First-principles data

At the HSE06 level, Br1 La3 O4 [Cmcm, orthorhombic] shows a calculated minimum direct band gap of 5.29 eV and a calculated SOC-corrected band gap of 5.26 eV. According to HSE06, K1 S2 Sb1 [C2/c, monoclinic] has a calculated minimum direct band gap of 2.33 eV and a calculated SOC-corrected band gap of 2.23 eV. Experimentally, it has a band gap of 1.67 eV (polycrystal, 300 K, database entry flagged as not calculated). According to r²SCAN with HSE06 band edges, Ca2 La1 Nb1 O6 [Pc, monoclinic] has a p-type limit of EF − EV of 2.25 eV and an n-type pinning energy below the conduction band minimum of 1.03 eV. According to HSE06, CO2 [C2/m] has a formation energy from the elements of -0.80 eV/atom. According to r2SCAN, the Sn_Si defect in amorphous Si33.33O66.67 (at.%) (mean over sites, Fermi level at the valence band's top, against grey Sn and Si) (remark: the same calculation in HSE06 failed its lab check; a learned potential made the glass) has a formation energy in charge state +1 of 5.20 eV, a formation energy in charge state 0 of 4.91 eV, a formation energy in charge state -1 of 9.46 eV and a formation energy in charge state -2 of 14.45 eV. According to r²SCAN+rVV10 shifted to the HSE06 gap, HgP2 [P-3m1] has a calculated energy difference ΔE (absorption onset minus band gap) of 0.50 eV, an absorption threshold for vertical transitions at α = 10 μm⁻¹ of 1.08 eV, a direct absorption coefficient at 589 nm of 32 per μm and a photovoltaic efficiency limit of a 0.5 μm film from direct optical transitions of 0.4 %. At the r²SCAN + spin-orbit coupling level, Hg1 K2 Po1 [Fm-3m, cubic] shows a spin-orbit-induced spin splitting in the valence band of 0.00 meV, a spin-splitting coefficient αVB of 0.00 eV Å, a conduction band spin-splitting energy of 0.00 meV and a conduction-band spin-splitting constant α of 0.00 eV Å. At the r2SCAN level, 4H-AlN [P63mc] (at 600 K) shows a κL along a in a single 100 nm grain of 58 W/m·K, a lattice thermal conductivity κL of an individual 100 nm crystallite along the b axis of 58 W/m·K and a lattice contribution to the thermal conductivity along c within one grain of size 100 nm of 44 W/m·K. According to r2SCAN, TaFeNi14 [P4/mmm] has a formation energy from the elements of -0.07 eV/atom. At the SevenNet-0 (machine-learned potential) level, the In_Ti defect in LN-type zinc metatitanate (1 in 14) shows a substitution energy of 5.39 eV. According to r2SCAN, HoIrF7 [P21] has an absolute local spin moment on Ir with SOC included and 4f moments omitted of 0.30 Bohr magnetons and a net spin magnetic moment with spin-orbit coupling, excluding 4f moments of 0.61 μB per formula unit. At the r²SCAN+rVV10 level, SbBr3 (antimony(III) bromide) [Pnma, orthorhombic] shows a Vzz at the Sb nucleus of -20.5 ×10²¹ V/m², a Sb quadrupolar asymmetry parameter ηQ of 0.21, an absolute value of eQV_zz/h at the antimony nucleus of 269 MHz and a highest Sb NQR frequency of 80.0 MHz. According to HSE06, MoO3 [Cmcm] has an ε_inf of 4.68, a n of 2.16, an optical birefringence of 0.434, an optical reflectivity at photon energies below Eg of 0.135 and an electronic part of the polarisability (αel) of 7.51 Å³ per formula unit. When MoO3 (Pnma) is measured, the electronic permittivity is 5.7 and the refractive index is 2.3. According to SevenNet-0+D3(BJ) (machine-learned potential), Bi8 Te3 [R-3m, rhombohedral] (-1% uniaxial strain along [0001]) has a mean atomic volume of 34.0 Å³/atom. At the r²SCAN+rVV10 with HSE06 band edges level, the Mg_Cu defect in Al1 Cu1 Hg2 Se4 [I-4, tetragonal] (in the growth that favours it most) shows a formation energy ΔEf with the Fermi level at the center of the bandgap of -0.02 eV. At the r2SCAN level, Al2 Fe3 Si4 [Cmcm, orthorhombic] shows a real permittivity ε′ at 633 nm of 13 and an ε″(633 nm) of 14. According to r2SCAN, Pt2 Sn1 Y1 [Cmcm, orthorhombic] has a Vzz at the Y nucleus of 5.82 ×10²¹ V/m², an Y quadrupolar asymmetry parameter ηQ of 0.27, a Vzz at the Sn nucleus of 11.7 ×10²¹ V/m² and a Sn quadrupolar asymmetry parameter ηQ of 0.02. According to r²SCAN+U, NaNiF3 [Pnma] (at 300 K) has a median free path of the heat carriers of 13 nm, a median group velocity of heat-carrying phonons of 2.7 km s⁻¹ and a median τ of heat-carrying phonons of 4.3 ps. According to r2SCAN, CdGa4As4S [R3m] has an ab-plane hole mass of 0.37 m0 and a hole effective mass along [001] of 7.0 m0. According to B3PW91, ordered Ga0.5Al0.5Sb [I-42d, tetragonal] has a calculated direct band gap of 1.705 eV. According to r2SCAN, Mo1 V2(01-11) surface [P-3m1, trigonal] has a WF of 4.82 eV. At the r²SCAN+U level, O5 Sr2 Ti2 [C2/m, monoclinic] shows a net magnetization of 0.00 μ_B/atom. At the r²SCAN+rVV10 level, Pt2 S1 Se5 Sn1 [P3m1, trigonal] (+2% biaxial strain in the (0001) plane) shows a DOS within ~0.2 eV of EF of 0.114 states/eV per atom. According to r²SCAN+rVV10, Ac1 Br6 In2 Rb1 [R3, rhombohedral] has an energy separation ΔE to the next valence band of 0.23 eV. At the r2SCAN level, Cl1 Eu1 O3 V1 [P21/c, monoclinic] shows a net magnetization of 1.17 μ_B/atom. According to r2SCAN, Al1 Nb6 Pt1 [Pm-3, cubic] has a R at λ = 450 nm of 63 %, a R at λ = 550 nm of 63 %, a R at λ = 633 nm of 65 % and a R at λ = 650 nm of 66 %. At the r2SCAN level, Cu3 Ni2 Pt1 [R-3m, rhombohedral] shows a formation energy from the elements of -0.04 eV/atom. According to r²SCAN+rVV10, Ga1 Te5 Y5(001) surface [C2/m, monoclinic] has a γ_surf of 0.71 J/m2. According to r2SCAN, C3 Hf2 Nb4 P3 [C2/c, monoclinic] has a formation energy from the elements of -1.02 eV/atom. According to r2SCAN, Ba3Pd4Au4 [I-43m] has an interband part of Im ε(ω) at a photon energy of 3 eV of 8.8 and an interband part of Im ε(ω) at a photon energy of 5 eV of 5.2. According to r2SCAN, Cr1 Ga1 O8 Pt2 [Cmmm, orthorhombic] (at 300 K) has a frequency below which phonons contribute 50% of κL of 94 1/cm and a frequency below which phonons contribute 90% of κL of 206 1/cm. At the r2SCAN level, TiAl (titanium monoaluminide) [Pnma, orthorhombic] (remark: metallic, and in good metals electrons carry most of the heat) shows a bulk/shear modulus ratio of 1.57, a vl of 7.44 km s⁻¹, a sound velocity vT (shear mode) of 4.37 km s⁻¹, an average acoustic velocity of 4.84 km s⁻¹, a Debye temperature of 571 K and a κ_min of 1.4 W/m·K.